Computed values

formula & space group & theory & result & measured \\
\hline
Ni2Al3Si & No. 129 & r²SCAN & G-modulus 56 GPa; Young's modulus 147 GPa & - \\
Mn2PdTe4 & No. 12 & r²SCAN & G-modulus 18.9 GPa; Young's modulus 51.0 GPa; Poisson ratio 0.35; mass per unit volume 7.01 g/cm^3; bulk modulus 55.0 GPa; universal anisotropy index (5G_V/GR + KV/KR − 6) 0.58 & - \\
PrRh2P2 & No. 129 & r²SCAN & G-modulus 74.1 GPa; Young's modulus 194 GPa; Poisson ratio 0.31; mass per unit volume 8.14 g/cm^3; bulk modulus 167 GPa; universal anisotropy index (5G_V/GR + KV/KR − 6) 0.10 & - \\
thiospinel CuTi2S4 & - & r²SCAN & G-modulus 40.8 GPa; Young's modulus 108 GPa; Poisson ratio 0.32; mass per unit volume 3.84 g/cm^3; bulk modulus 99.7 GPa; universal anisotropy index (5G_V/GR + KV/KR − 6) 0.11 & - \\
Ti2VC3 & No. 164 & r²SCAN & G-modulus 211 GPa; Young's modulus 507 GPa & - \\
Ge5RuO12 & No. 65 & r²SCAN & G-modulus 144.9 GPa; Young's modulus 365 GPa & - \\
Ag2HgSiSe3S & Cm & r2SCAN+rVV10 & G-modulus 11.1 GPa; Young's modulus 30.9 GPa; Poisson ratio 0.39; mass per unit volume 6.11 g/cm^3; bulk modulus 45.0 GPa; universal anisotropy index (5G_V/GR + KV/KR − 6) 1.1 & - \\
RbLiCdSe2 & No. 119 & r²SCAN & G-modulus 13 GPa; Young's modulus 34 GPa & - \\
CuIrS2 & No. 12 & r²SCAN & G-modulus 45.3 GPa; Young's modulus 121 GPa; Poisson ratio 0.34; mass per unit volume 7.96 g/cm^3; bulk modulus 116 GPa; universal anisotropy index (5G_V/GR + KV/KR − 6) 1.2 & - \\
ordered Mg0.5Zn0.5Te & No. 122 & r2SCAN+rVV10 & G-modulus 18 GPa; Young's modulus 47 GPa & - \\
GeVO4 & Cmmm & r2SCAN+U & G-modulus 146 GPa; Young's modulus 370 GPa; Poisson ratio 0.26; mass per unit volume 5.43 g/cm^3; bulk modulus 261 GPa; universal anisotropy index (5G_V/GR + KV/KR − 6) 0.97 & - \\
Sc2Pt4GaGe & No. 38 & r²SCAN & G-modulus 62 GPa; Young's modulus 166 GPa & - \\
Gd5Mo2O12 & No. 1 & r2SCAN+U & G-modulus 63.6 GPa; Young's modulus 167 GPa; Poisson ratio 0.32; mass per unit volume 7.43 g/cm^3; bulk modulus 150 GPa; universal anisotropy index (5G_V/GR + KV/KR − 6) 0.21 & - \\
RhGeTe & No. 14 & r²SCAN & G-modulus 73.4 GPa; Young's modulus 182 GPa; Poisson ratio 0.24; mass per unit volume 8.34 g/cm^3; bulk modulus 116 GPa; universal anisotropy index (5G_V/GR + KV/KR − 6) 0.50 & - \\
ordered Hf0.5Zr0.5Mn2 & No. 160 & r²SCAN & G-modulus 86.1 GPa; Young's modulus 184 GPa; Poisson ratio 0.07; mass per unit volume 8.41 g/cm^3; bulk modulus 70.8 GPa; universal anisotropy index (5G_V/GR + KV/KR − 6) 0.09 & - \\
beta′-MoO3 & No. 14 & r2SCAN+U & G-modulus 42 GPa; Young's modulus 90 GPa & - \\
Sc3Ir2 & No. 139 & r2SCAN+rVV10 & G-modulus 57 GPa; Young's modulus 145 GPa & - \\
TaN & No. 189 & r²SCAN & G-modulus 199 GPa; Young's modulus 497 GPa; Poisson ratio 0.25; mass per unit volume 14.3 g/cm^3; bulk modulus 327 GPa; universal anisotropy index (5G_V/GR + KV/KR − 6) 0.11 & Young's modulus = 575.65 GPa (ε, 293 K), density = 14.36 g/cm³ (hexagonal, theoretical density), bulk modulus = 288 GPa (powder, synchrotron X-ray diffraction in a diamond anvil cell) \\
Y2ScIn3Te6 & C2/m & r2SCAN+rVV10 & G-modulus 22.6 GPa; Young's modulus 55.4 GPa; Poisson ratio 0.23; mass per unit volume 5.72 g/cm^3; bulk modulus 34.1 GPa; universal anisotropy index (5G_V/GR + KV/KR − 6) 1.4 & - \\
Fe2Ru3Ga & P-3m1 & r²SCAN & G-modulus 113 GPa; Young's modulus 292 GPa & - \\
La3ScO6 & No. 148 & r²SCAN & G-modulus 45 GPa; Young's modulus 122 GPa & - \\
Fe2Mo3O12 & P-1 & r2SCAN+U & G-modulus 26.6 GPa; Young's modulus 68.0 GPa; Poisson ratio 0.28; mass per unit volume 3.90 g/cm^3; bulk modulus 41.5 GPa; universal anisotropy index (5G_V/GR + KV/KR − 6) 1.4 & - \\
SrMgP2O7 & No. 14 & r²SCAN & G-modulus 43 GPa; Young's modulus 106 GPa & - \\
MgZn3N2I2 & Pbca & r2SCAN+rVV10 & G-modulus 19 GPa; Young's modulus 50 GPa & - \\